Reported measurements

## EuCo2P2 (tetragonal ThCr2Si2-type, I4/mmm, 10 atoms per cell, 300 K, diffraction)
Measured results
volume of the conventional unit cell: 160.9 Å³

## Ce7O12 (R-3, hexagonal axes, 57 atoms per cell, diffraction)
Measured results
volume of the conventional unit cell: 891.6 Å³

## NaBr (NaCl structure, Fm-3m, 8 atoms per cell, 299 K)
Measured results
volume of the conventional unit cell: 213.5 Å³

## CaZrF6 (Fm-3m, Z = 4, 295 K, laboratory powder X-ray diffraction)
Measured results
volume of the conventional unit cell: 606.1 Å³

## K3BaCu7S6 (C2/m, Z = 2, 100 K, diffraction)
Measured results
volume of the conventional unit cell: 725.5 Å³

## FeGe (cubic B20, P213, 8 atoms per cell, 295 K, powder X-ray diffraction)
Measured results
volume of the conventional unit cell: 103.8 Å³

## ZnS (wurtzite, P63mc, Z = 2)
Measured results
volume of the conventional unit cell: 78.9 Å³

## FeMoClO4 (P4/nmm, Z = 2, diffraction)
Measured results
volume of the conventional unit cell: 227.4 Å³

## ZrSiS (tetragonal PbFCl type, P4/nmm, 6 atoms per cell, single crystal, 293 K, single-crystal X-ray diffraction)
Measured results
volume of the conventional unit cell: 101.3 Å³

## EuPo (Fm-3m, Z = 4, diffraction)
Measured results
volume of the conventional unit cell: 303.5 Å³

## NbN (B_i, P63/mmc, Z = 4)
Measured results
volume of the conventional unit cell: 85.46 Å³

## UVC2 (Pnma, Z = 4)
Measured results
volume of the conventional unit cell: 192.3 Å³